Computed values

Compound; Space group; System; Theory; Remark; Result; experiment
ordered Ga0.5Al0.5As0.75Sb0.25; #5; under biaxial strain of -2% in the (001) plane; GFN1-xTB (tight binding); -; "strain energy per atom 5.268 meV atom⁻¹; average in-plane stress (tensile positive) -1.827 GPa"; -
Zr2TiZn2; Cmmm; -; r2SCAN; -; total magnetic moment per atom 0.00 μB/atom; -
CaTiN2; #33; -; r2SCAN; -; "hull distance 14 meV atom⁻¹; cohesive energy E_c 5.71 eV per atom; density ρ 3.28 g/cm³"; -
ordered V2Ge0.5Si0.5N; #187; -; r2SCAN; -; "L* 77; a* 2; b* 6; chroma in the CIE L*a*b* colour space 6"; -
LaIr6Si4; #187; -; r2SCAN; -; "elastic stiffness C11 416 GPa; elastic stiffness C12 159 GPa; elastic stiffness C13 180 GPa; elastic stiffness C33 386 GPa; elastic stiffness C44 109 GPa"; -
Pd5Ge; #12; -; r2SCAN; -; mean atomic volume 14.9 Å³ per atom; -
Fe5N; #55; -; r2SCAN; -; "density ρ 7.33 g/cm³; signed distance to the hull of all other phases (positive above) 17 meV atom⁻¹; cohesive energy E_c 4.74 eV per atom; DOS(E_F) 0.44 per eV per atom"; -
GaAl3N3Sb; -; neutral Al vacancy defect (site 3 of 3) in a sheet, supercell of 32 atoms; r2SCAN; -; "thickness d from the bottommost to the topmost atom 10.43 Å; average outward displacement of the defect's nearest neighbors 0.200 Å; maximum atomic displacement in the host lattice 0.609 Å"; -
Cr3B4; #71; -0.8% uniaxial deformation along [001]; r2SCAN; -; "unit-cell edge length a 2.907 Å; b 2.932 Å; c-axis length 12.88 Å; density ρ 6.029 g/cm³; average nearest-neighbor distance ⟨d_NN⟩ 1.913 Å; minimum distance from Cr to its nearest neighbors 2.117 Å"; "Cr3B4 (Immm): a = 2.949, b = 2.992 Å (powder, X-ray diffraction, on the paper's own axes); unstrained Cr3B4 (Immm): density 5.76 g/cm³ (theoretical density)"
Ti4Mn3Fe; #139; +1.6% uniaxial deformation along [001]; SevenNet-0 (machine-learned potential); -; "strain energy per atom 3.166 meV atom⁻¹; σ_uniaxial (tensile > 0) 4.759 GPa"; -
YRh4Ga3; #166; -; r2SCAN; metallic, and in good metals electrons carry most of the heat; "Pugh's ratio B/G 2.85; compressional wave velocity 4.86 km s⁻¹; shear sound velocity 2.38 km s⁻¹; Debye sound velocity v_D 2.67 km s⁻¹; Θ_D 322 K; lower limit of lattice thermal conductivity 0.88 W/mK"; -
Eu2GeSe4; P21; 151Eu Mössbauer spectrum; r2SCAN+rVV10; -; ⟨δ⟩ relative to EuF3 -12.3 mm/s; -
rock-salt EuTe; -; -; BLYP; -; "C33 71.1 GPa; C44 16.1 GPa; C66 16.1 GPa"; C44 16.3 GPa (77.6 K)
Cs2V5O13; I4mm; -; r2SCAN+U shifted to the HSE06 gap; -; "calculated absorption onset energy minus bandgap 0.03 eV; lowest photon energy with direct absorption coefficient α_dir ≥ 10 μm⁻¹ 2.75 eV; linear absorption coefficient (direct transitions, 589 nm) 0.00 per μm; photovoltaic efficiency limit of a 0.5 μm film from direct optical transitions 9.1 %"; -
ordered In0.5Al0.5P; #115; bands: r2scan, direction: fastest, kelvin: 300, field: 100, length: 50; Monte Carlo on r2SCAN's valleys; -; longitudinal electron mobility (∥ E, Monte Carlo) 340 cm²/Vs; -
ScPdGa; #62; -; r2SCAN; -; K_0 115 GPa; -
BaZn2Al2; #139; -; r2SCAN; -; "mean Bader charge on barium atoms 1.18 e; mean Bader charge on zinc atoms -0.73 e; mean Bader charge on aluminum atoms 0.15 e"; -
InGa2As3; Cc; Co on Ga's site, site 4a at 0.5 0.25 -0.0; r2SCAN+rVV10 with HSE06 band edges; -; "(0/1−) defect level above the top of the valence band 0.22 eV; (0/1−) defect level below the bottom of the conduction band 0.79 eV"; -
Mg3Pd4Zn; I4/mmm; -; r2SCAN; -; "d_NN(Mg–Pd) 2.68 Å; d_NN(Pd–Zn) 2.68 Å"; -
Pd2PtBi4; #166; -; r2SCAN; -; enthalpy of formation -0.22 eV per atom; -
YVO3; P63cm; -; r2SCAN+U; -; "u_rms,∥c(Y, 298 K) 0.066 Å; √⟨u_⊥c²⟩ of Y at 298 K 0.060 Å; u_rms,∥c(V, 298 K) 0.055 Å; √⟨u_⊥c²⟩ of V at 298 K 0.071 Å; u_rms,∥c(O, 298 K) 0.070 Å; √⟨u_⊥c²⟩ of O at 298 K 0.076 Å"; -
Gd2YTaO7; #63; -; r2SCAN; -; "d_NN(Ta–O) 1.97 Å; d_NN(Gd–O) 2.23 Å; d_NN(Y–O) 2.31 Å"; -
Ba2Ca2Bi2Se; I4/mmm; electrons; HSE06 + SOC; -; maximum PF/τ at 300 K 2.6 ×10¹⁰ W/(m K² s); -
Bi2MoO4(TeO3)2; #15; -; r2SCAN+rVV10; -; "principal EFG component V_zz at the Bi site -18.6 ×10²¹ V/m²; bismuth electric field gradient (EFG) asymmetry parameter 0.37; Bi NQCC (absolute value) 190 MHz; highest nuclear quadrupole resonance frequency of bismuth 31.3 MHz; principal EFG component V_zz at the Mo site -10.1 ×10²¹ V/m²; molybdenum electric field gradient (EFG) asymmetry parameter 0.66"; -